First-principles data

| formula | space group | system | theory | remark | volume [Å³/atom] | experiment |
|---|---|---|---|---|---|---|
| InBP2 | R3m | -1.2% uniaxial strain along [1-100] | PET-OMAD-S (machine-learned potential) | - | 17.6 | - |
| Ir₃Lu₅ | P6₃/mcm | - | r2SCAN | - | 21.6 | - |
| GaBSb2 | R3m | - | r2SCAN | - | 23.3 | - |
| CSeY₂ | R3̄m | - | HSE06 | - | 20.1 | - |
| BiScTe3 | R3m | - | r²SCAN+rVV10 | - | 32.3 | - |
| NiSbO(PO4) | P-1 | - | r²SCAN+U+rVV10 | - | 11.8 | - |
| La2Ni4In5 | Fmmm | - | r2SCAN | - | 21.2 | - |
| Ta2Rh2In | I4/mmm | - | HSE06 | - | 16.8 | - |
| ordered Ga₀.₇₅Al₀.₂₅P₀.₂₅As₀.₇₅ | Pmm2 | - | HSE06 | - | 22.2 | - |
| O₁₀Sn₃Ti₂ | Cmm2 | - | HSE06 | - | 11.3 | - |
| Sc4NiGe8 | Pmm2 | - | r2SCAN | - | 17.8 | - |
| Ag₅AsSc | P4/mmm | - | r²SCAN+SOC | - | 19.3 | - |
| F₃Sc | Pm3̄m | - | PBE+D3 | - | 16.6 | volume = 16.15 Å³/atom (300 K, diffraction) |
| BrCl₄ISTl₂ | I4mm | - | r2SCAN | - | 29.0 | - |
| VWB4 | Pmmm | 1 + 1 superlattice | PBEsol | - | 8.2 | - |
| TiCrNiAl | F-43m | +1.2% uniaxial strain along [001] | MACE-MPA-0 (machine-learned potential) | - | 13.4 | - |
| Cr₂O₆Sr | C2/m | - | r²SCAN+U | - | 12.7 | - |
| CuMgP | F4̄3m | - | MACE-MPA-0+D3(BJ) (machine-learned potential) | - | 15.4 | - |
| rock salt CCr | - | -0.8% biaxial strain parallel to (110) | LDA | doubtful | 7.9 | - |
| Ta2Ni4Zn3 | P-3m1 | - | r2SCAN | - | 12.9 | - |
| MgO₄Sn₃ | Amm2 | - | r²SCAN+rVV10 | - | 17.1 | - |
| BaO₆PdPt₂ | Cmmm | - | HSE06 | - | 12.7 | - |
| KN₂Ta | I4̄2d | - | r2SCAN | - | 18.4 | - |
| GeMn₄P | Pnma | - | r2SCAN | - | 13.8 | - |